Simulation summary

1. La2CuZn7 (P-4m2): r2SCAN meta-GGA principal EFG component V_zz at the La site 5.59 ×10²¹ V/m², electric field gradient asymmetry η at the lanthanum nucleus 0.99, absolute value of eQV_zz/h at the lanthanum nucleus 27.9 MHz, frequency of the uppermost La NQR line 5.34 MHz, principal EFG component V_zz at the Cu site 4.75 ×10²¹ V/m², electric field gradient asymmetry η at the copper nucleus 0.00
2. GeOSe₂Sr(103) slab (P2₁2₁2₁), outermost layer SrO (out of SrO₂Se), subsurface Se, Se, OSe (out of SrO₂Se) and GeSe: r2SCAN meta-GGA surface relaxation Δz of the outer Sr atoms (relative to the slab center, outward positive) -0.38 Å, surface relaxation Δz of the outer O atoms (relative to the slab center, outward positive) 0.00 Å
3. Bi₆Mg₄O₁₃ (Amm2): MACE-MPA-0 (machine-learned potential) Hill-averaged shear modulus G_H 29.24 GPa, Young's modulus E in the Hill approximation 73.62 GPa, isotropic Poisson ratio (VRH) 0.259, longitudinal sound speed in the polycrystalline material 3.558 km s⁻¹, polycrystalline transverse sound velocity 2.029 km s⁻¹, elastic Debye temperature θ_D 267.3 K
4. Au₂BaNbS₄ (P1̄): r2SCAN meta-GGA magnetization M 0.00 μB per atom
5. BaCaGe (Pnma): r2SCAN meta-GGA mean atomic volume 33.3 Å³/atom
6. F₆MoSr (R3̄): r2SCAN+U heat of formation -3.31 eV/atom
7. PdTe₅ (Cmmm): MACE-MPA-0 (machine-learned potential) heat of formation -0.15 eV/atom
8. Ga₉ScY₂ (P4/mmm): r2SCAN meta-GGA absorptive part of the interband relative permittivity at 0.5 eV 66, absorptive part of the interband relative permittivity at 0.75 eV 24, absorptive part of the interband relative permittivity at 1 eV 19, absorptive part of the interband relative permittivity at 1.25 eV 36, absorptive part of the interband relative permittivity at 1.5 eV 43, absorptive part of the interband relative permittivity at 2 eV 35
9. AuTi₂ (I4/mmm): PET-OMat-S (machine-learned potential) stiffness matrix element C44 80.72 GPa, isotropic Poisson ratio (VRH) 0.324, longitudinal sound speed in the polycrystalline material 4.561 km s⁻¹, polycrystalline transverse sound velocity 2.326 km s⁻¹, elastic Debye temperature θ_D 300.5 K
10. MoPtV₂ (P4/mmm): r2SCAN meta-GGA spectral width of the hyperbolic regime 0.00 eV, mean imaginary part of the interband dielectric function from 800 to 2500 nm 63
11. TaBO₄(110) covered by SrTiN₂(001): r2SCAN+rVV10 with HSE06 band edges valence band lineup (SrTiN₂ measured from TaBO₄) 4.28 eV, conduction band lineup (SrTiN₂ measured from TaBO₄) 0.91 eV
12. ClHHfTe (R3m): HSE06 hybrid DFT calculated energy gap 2.29 eV
13. HfSn2S5Se (Cm), -4.5% uniaxial strain along [001]: optB88-vdW elastic strain energy 6.599 meV/atom, stress along the uniaxial loading direction (positive for tension) -2.162 GPa
14. BiFMg₂Se₃ (P1): r2SCAN+rVV10 calculated smallest direct band-gap energy E_g,dir 0.72 eV
15. Ga₂NiRh (P4/mmm): r2SCAN meta-GGA absorptive part of the interband relative permittivity at 0.5 eV 26, absorptive part of the interband relative permittivity at 0.75 eV 23, absorptive part of the interband relative permittivity at 1 eV 13, absorptive part of the interband relative permittivity at 1.25 eV 12, absorptive part of the interband relative permittivity at 1.5 eV 11, absorptive part of the interband relative permittivity at 2 eV 13
16. Bi₂In₆Mg (C2/c): r2SCAN+rVV10 mean Bader atomic volume of magnesium 9.0 Å^3, mean Bader atomic volume of indium 26.9 Å^3, mean Bader atomic volume of bismuth 37.0 Å^3
17. SrIrO3 (R-3c): r2SCAN meta-GGA d ln μ/d ln V of the magnetic moment μ 0.21, bulk modulus −V(∂P/∂V) 188 GPa; vs expt.: SrIrO3 (Pnma): bulk modulus = 187.1 GPa
18. Fe5Ga (Cmmm): r2SCAN meta-GGA frequency of the highest phonon mode 307 cm-1, DOS-weighted average phonon frequency ω_av 208 cm-1, Debye temperature θ_D from the average phonon frequency 399 K, largest phonon DOS gap 0 cm-1, energy of zero-point lattice vibrations 38.6 meV/atom, constant-volume specific heat capacity at 298 K 0.392 kJ/(kg K)
19. CaBi2GaO6 (R3): r2SCAN meta-GGA absolute value of eQV_zz/h at the gallium nucleus 7.78 MHz, frequency of the uppermost Ga NQR line 3.89 MHz
20. Au₅In₃Rb₂(021) slab (Ibam): r2SCAN meta-GGA vacuum work function 3.34 eV
21. Al₃CoHf (Pnma): r2SCAN meta-GGA spectral reflectance R(λ) at 450 nm 49 %, spectral reflectance R(λ) at 550 nm 44 %, spectral reflectance R(λ) at 633 nm 49 %, spectral reflectance R(λ) at 650 nm 50 %
22. PtS₄Sn (Imma), at the lattice parameters of SnPtSe₄: HSE12 calculated minimum direct band gap 2.301 eV
23. GeRe₃ (I4/mmm), at the lattice parameters of Mn₃Ge: r2SCAN-L electronic DOS in a window of about ±0.2 eV centered on the Fermi energy 0.840 states/eV per atom, Fermi velocity averaged over the Fermi surface 5.184 10⁵ m/s
24. Al₃MoRhRu₃ (Amm2): r2SCAN meta-GGA heat of formation -0.68 eV/atom